- CuMgInTe3 (Cm): r2SCAN+rVV10 average phonon frequency of the Cu atoms 118 cm-1, average phonon frequency of the Mg atoms 230 cm-1, average phonon frequency of the In atoms 115 cm-1, average phonon frequency of the Te atoms 107 cm-1
- C4H6ClLiO6 (P-1): r2SCAN+rVV10 average phonon frequency of the Li atoms 417 cm-1, average phonon frequency of the H atoms 1692 cm-1, average phonon frequency of the C atoms 855 cm-1, average phonon frequency of the O atoms 500 cm-1, average phonon frequency of the Cl atoms 648 cm-1
- C15 NbCo2 (Fd-3m): r2SCAN average phonon frequency of the Nb atoms 144 cm-1, average phonon frequency of the Co atoms 221 cm-1
- SrMnN2 (P21/c): r2SCAN centroid of the phonon DOS 318 cm-1, Debye temperature from the first moment of the phonon density of states 610 K, largest phonon band gap 73 cm-1, zero-point vibrational energy 59.1 meV/atom, specific heat at constant volume at 298 K 0.466 J/(g K)
- RbOH (Cmc21): r2SCAN average phonon frequency of the Rb atoms 81 cm-1, average phonon frequency of the O atoms 252 cm-1, average phonon frequency of the H atoms 1669 cm-1
- Rb2NaMnO4 (P21/m): r2SCAN+U average phonon frequency of the Rb atoms 81 cm-1, average phonon frequency of the Na atoms 217 cm-1, average phonon frequency of the Mn atoms 361 cm-1, average phonon frequency of the O atoms 382 cm-1
- Ni2V2O7 (P21/c): r2SCAN+U average phonon frequency of the Ni atoms 217 cm-1, average phonon frequency of the V atoms 408 cm-1, average phonon frequency of the O atoms 455 cm-1
- CaMg2Rh (Pnma): r2SCAN average phonon frequency of the Ca atoms 155 cm-1, average phonon frequency of the Mg atoms 215 cm-1, average phonon frequency of the Rh atoms 102 cm-1
- BaCu2SnSe4 (Ama2): r2SCAN+rVV10 average phonon frequency of the Ba atoms 83 cm-1, average phonon frequency of the Cu atoms 112 cm-1, average phonon frequency of the Sn atoms 141 cm-1, average phonon frequency of the Se atoms 141 cm-1
- Na2Cu2Si4O11 (P-1): r2SCAN average phonon frequency of the Na atoms 186 cm-1, average phonon frequency of the Cu atoms 215 cm-1, average phonon frequency of the Si atoms 595 cm-1, average phonon frequency of the O atoms 510 cm-1
- β-FeSe (P4/nmm): r2SCAN+rVV10 centroid of the phonon DOS 172 cm-1, Debye temperature from the first moment of the phonon density of states 330 K, largest phonon band gap 0 cm-1, zero-point vibrational energy 32.0 meV/atom, specific heat at constant volume at 298 K 0.346 J/(g K) [experimental value: Debye temperature 223 K (in the orthorhombic phase below about 90 K, from the low-temperature heat capacity, on a single crystal)]
- HgCdS2 (R3m): r2SCAN+rVV10 average phonon frequency of the Hg atoms 56 cm-1, average phonon frequency of the Cd atoms 98 cm-1, average phonon frequency of the S atoms 243 cm-1
- Ba2EuNbO6 (C2/c): r2SCAN average phonon frequency of the Ba atoms 92 cm-1, average phonon frequency of the Eu atoms 147 cm-1, average phonon frequency of the Nb atoms 244 cm-1, average phonon frequency of the O atoms 342 cm-1
- DyZn2 (Imma): r2SCAN average phonon frequency of the Dy atoms 88 cm-1, average phonon frequency of the Zn atoms 139 cm-1
- KNaPrNbO5 (P4/nmm): r2SCAN average phonon frequency of the K atoms 101 cm-1, average phonon frequency of the Na atoms 229 cm-1, average phonon frequency of the Pr atoms 136 cm-1, average phonon frequency of the Nb atoms 275 cm-1, average phonon frequency of the O atoms 405 cm-1
- Ca2RhNbO6 (P21/c): r2SCAN average phonon frequency of the Ca atoms 207 cm-1, average phonon frequency of the Rh atoms 253 cm-1, average phonon frequency of the Nb atoms 254 cm-1, average phonon frequency of the O atoms 430 cm-1
- cubic Laves phase ZrCo2: r2SCAN average phonon frequency of the Zr atoms 139 cm-1, average phonon frequency of the Co atoms 204 cm-1
- AgPd(SO4)2 (C2/m): r2SCAN centroid of the phonon DOS 459 cm-1, Debye temperature from the first moment of the phonon density of states 880 K, largest phonon band gap 170 cm-1, zero-point vibrational energy 85.3 meV/atom, specific heat at constant volume at 298 K 0.498 J/(g K)
- Lu4Zr3O12 (P1): r2SCAN average phonon frequency of the Lu atoms 137 cm-1, average phonon frequency of the Zr atoms 224 cm-1, average phonon frequency of the O atoms 433 cm-1
- Ba2LaF6 (Immm): r2SCAN centroid of the phonon DOS 184 cm-1, Debye temperature from the first moment of the phonon density of states 352 K, largest phonon band gap 0 cm-1, zero-point vibrational energy 34.2 meV/atom, specific heat at constant volume at 298 K 0.395 J/(g K)
- MnCr2TeO8 (Cmmm): r2SCAN+U average phonon frequency of the Mn atoms 335 cm-1, average phonon frequency of the Cr atoms 319 cm-1, average phonon frequency of the Te atoms 258 cm-1, average phonon frequency of the O atoms 490 cm-1
- K4(CO3)2·3H2O (C2/c): r2SCAN+rVV10 average phonon frequency of the K atoms 134 cm-1, average phonon frequency of the H atoms 1693 cm-1, average phonon frequency of the C atoms 995 cm-1, average phonon frequency of the O atoms 431 cm-1
- CaNb2F12 (C2): r2SCAN+rVV10 average phonon frequency of the Ca atoms 228 cm-1, average phonon frequency of the Nb atoms 265 cm-1, average phonon frequency of the F atoms 303 cm-1
- CoAuF6 (P-1): r2SCAN+U+rVV10 average phonon frequency of the Co atoms 259 cm-1, average phonon frequency of the Au atoms 149 cm-1, average phonon frequency of the F atoms 318 cm-1